[r²SCAN] calcium copper oxide (CaCu2O4) [I4_1/amd] (remark: has imaginary modes): lowest phonon frequency ω_min (imaginary shown as negative) = -63 cm⁻¹, max. phonon frequency = 719 cm⁻¹, highest zone-center longitudinal optical phonon frequency = 719 cm⁻¹
[r²SCAN] yttrium scandium oxide (YSc3O6) [R-3]: unit cell dimension a = 5.556 Å, cell length c = 14.85 Å, density ρ = 4.012 g/cc, mean nearest-neighbour (NN) spacing = 2.087 Å
[HSE] Sc-Ag-Ga compound Sc2AgGa3 [Pmm2]: average DOS within approximately ±0.2 eV of the Fermi level = 0.436 states/eV per atom, Hill shear modulus = 60.01 GPa, Hill-averaged Young's modulus = 147.1 GPa, Hill-averaged Poisson ratio = 0.226, speed of sound (longitudinal, polycrystalline) = 5.230 km s⁻¹, vt (polycrystal) = 3.113 km s⁻¹
[HSE06+D3] thallium(I) sulfide (Tl2S) [P-3m1]: density ρ = 8.42 g/cc, signed distance to the hull of all other phases (positive above) = 20 meV atom⁻¹ [observed: Tl2S (carlinite, R-3): density = 8.39 g/cm³ (single crystal)]
[GFN1-xTB (tight binding)] indium gallium phosphide (InGa5P6) [Pmm2]: softest optical mode frequency at q = 0 (negative if unstable) = 56.38 cm⁻¹
[r²SCAN] titanium oxide (Ti6O) [P-31c]: plasma frequency ωp = 2.14 eV, √⟨v_F²⟩ = 2.22 ×10⁵ m/s, product of electrical resistivity ρ and carrier mean free path λ = 25.0 ×10⁻¹⁶ Ω m², ħω_p,min = 2.09 eV, largest principal value of ωp = 2.24 eV, resistivity–mean free path product along the best axis = 22.3 ×10⁻¹⁶ Ω m²
[r²SCAN] titanium nickel ruthenium antimonide (Ti2NiRuSb2) [I-42d]: VB1–VB2 splitting = 0.07 eV
[r²SCAN+rVV10] cesium lead cadmium selenide (Cs2PbCd2Se4) [C2/m]: VB1–VB2 splitting = 0.69 eV
[r²SCAN+rVV10] lanthanum manganese antimonide (La6MnSb2) [P-62m]: NN La–Mn separation = 3.10 Å, NN La–Sb separation = 3.34 Å
[G0W0 from r²SCAN] yttrium hafnium nitride (YHf3N4) [P6_3/mmc]: G0W0 electron lifetime at 2 eV = 6.6 fs, G₀W₀ IMFP for 2 eV electrons = 4.1 nm, G₀W₀ IMFP for 5 eV electrons = 0.8 nm, hot-hole lifetime at 2 eV (G0W0) = 4.5 fs, hole IMFP at 2 eV (G0W0) = 3.22 nm
[r²SCAN] C12H10O4PbS2 [C2/c]: r2SCAN band gap without spin-orbit coupling = 1.89 eV
[DD-RSH-CAM] zinc-blende ZnS [F-43m], C on S's site (remark: further charges may be stable): full width at half maximum of the emission band at 300 K for electron capture at charge 0 = 0.48 eV
[HSE] samarium aluminum carbide (Sm3AlC) [Pm-3m], point defect Sn_Al, 1 of 8 replaced: average DOS within approximately ±0.4 eV of the Fermi level = 0.502 states/eV per atom, spin polarization near EF = 21.22 %, total magnetic moment per cell = 122.6 μ_B, largest local spin magnetic moment μ_spin = 5.028 μ_B
[r²SCAN] B2 HfPt: volume = 18.2 A^3/atom [observed: volume = 16.85 Å³/atom (diffraction)]
[r²SCAN + SOC] MgCd3O4 [P-43m] (remark: The undoped crystal's own electrons and holes change the coefficient by 10 μV/K or more up to 10¹⁸ per cm³ at 600 K and up to 10¹⁹ at 900 K, and the second set's often at heavier doping and lower temperature too. Those values, of which some even have their sign reversed, hang on the gap, and on giving electrons and holes the same relaxation time. r2SCAN usually makes a gap too narrow. HSE06 gives these bands a gap of 1.83 eV): intrinsic charge-carrier density (ni, 600 K) = 3e+16 per cm³, intrinsic charge-carrier density (ni, 900 K) = 8.8e+17 per cm³
[r²SCAN] Ho-Mn-Al compound HoMn4Al8 [I4/mmm]: mean Bader effective charge QB of Ho = 1.46 e, mean Bader effective charge QB of Mn = -1.22 e, mean Bader effective charge QB of Al = 0.43 e
[HSE] Ca4I5P [C2/m]: computed direct gap Eg^dir = 3.03 eV
[r²SCAN] lanthanum scandium selenide (LaScSe2) [R-3m]: NN Sc–Se separation = 2.75 Å, NN La–Se separation = 3.04 Å
[GGA-PBEsol] Ti-Ir-Bi compound TiIrBi [F-43m]: elastic stiffness c44 = 47.91 GPa, Hill-averaged Poisson ratio = 0.353, speed of sound (longitudinal, polycrystalline) = 4.210 km s⁻¹, vt (polycrystal) = 2.004 km s⁻¹, Debye temperature derived from elastic moduli = 246.4 K
[r²SCAN] cobalt ruthenium gallium carbide (Co2RuGaC) [P4/mmm]: ε2 at 0.5 eV excluding the intraband (Drude) term = 29, ε2 at 0.75 eV excluding the intraband (Drude) term = 20, ε2 at 1 eV excluding the intraband (Drude) term = 22, ε2 at 1.25 eV excluding the intraband (Drude) term = 28, ε2 at 1.5 eV excluding the intraband (Drude) term = 37, ε2 at 2 eV excluding the intraband (Drude) term = 23
[r²SCAN + SOC] BiGaTeO6 [P312], holes: thermoelectric power (TEP) at 300 K with doping of 1e+18 per cubic centimetre = 494 μV/K, thermoelectric power (TEP) at 300 K with doping of 1e+19 per cubic centimetre = 298 μV/K, thermoelectric power (TEP) at 300 K with doping of 1e+20 per cubic centimetre = 126 μV/K, thermoelectric power (TEP) at 300 K with doping of 1e+21 per cubic centimetre = 45 μV/K
[r²SCAN] NbVCrFe [F-43m]: mean Bader effective charge QB of Nb = 0.49 e, mean Bader effective charge QB of V = 0.66 e, mean Bader effective charge QB of Cr = -0.36 e, mean Bader effective charge QB of Fe = -0.79 e
[r²SCAN+rVV10] amorphous 75HfO2–25MgO (mol%) (remark: a learned potential made the glass): density ρ = 8.39 g/cc
[r²SCAN+U+rVV10 shifted to the HSE06 gap] potassium magnesium manganese chloride (KMgMnCl5) [C2/c]: a-axis refractive index at 589 nm = 1.67, refractive index along the b axis at 589 nm = 1.69, n(589 nm, E ⊥ ab) = 1.70
[r²SCAN] barium vanadium nitride (Ba2VN3) [Cmce], T = 600 K: κL ∥ a (within one 100 nm grain) = 1.7 W/m·K, b-axis lattice thermal conductivity of a single 100 nm grain = 0.73 W/m·K, κL along c in a single 100 nm grain = 1.1 W/m·K
[SevenNet-0 (machine-learned potential)] vanadium ruthenium cobalt silicide (VRuCoSi3) [R3m], -2% (0001) biaxial strain: softest optical mode frequency at q = 0 (negative if unstable) = 89.59 cm⁻¹
[r²SCAN] yttrium nickel boride (YNi3B2) [P6/mmm]: spectral width of the hyperbolic regime = 0.00 eV, mean imaginary dielectric constant ε₂ due to interband transitions at wavelengths of 800 to 2500 nm = 27
[r²SCAN] LiGaSi2O6 [C2/c]: optical dielectric constant = 2.92, ionic dielectric constant = 5.92, real part of the refractive index = 1.71, birefringence Δn = 0.013, optical reflectivity at photon energies below Eg = 0.068, high-frequency polarizability α∞ = 9.46 Å³ per formula unit
[r²SCAN] LaEuCoH6 [F-43m]: principal component of the electric field gradient at the lanthanum site = 0.00 ×10²¹ V/m², principal component of the electric field gradient at the europium site = 0.00 ×10²¹ V/m², principal component of the electric field gradient at the cobalt site = 0.00 ×10²¹ V/m², principal component of the electric field gradient at the hydrogen site = 0.36 ×10²¹ V/m², electric field gradient asymmetry η at the hydrogen nucleus = 0.25, magnitude of CQ(H) = 0.025 MHz
[r²SCAN+rVV10] erbium iodide (Er4I5) [C2/m]: ΔHf = -1.13 eV per atom
[r²SCAN+rVV10] cesium rubidium cadmium chloride (Cs2RbCd2Cl7) [I4/mmm]: m*_DOS (electrons) = 0.54 m_e, conduction-band effective DOS at 300 K = 1e+19 per cm³, energy separation to the next conduction band = 1.16 eV, mh = 2.0 m_e, effective hole mass for density of states calculations = 11 m_e, valence band effective density of states Nv at 300 K = 9e+20 per cm³
[r²SCAN+rVV10 with HSE06 band edges] Fm-3m LaS(100) on P-3m1 BaMg2Sb2(0001) (remark: this method failed a lab check: a barrier's change between two metals on one substrate): n-SBH = 0.112 eV, p-SBH = 1.05 eV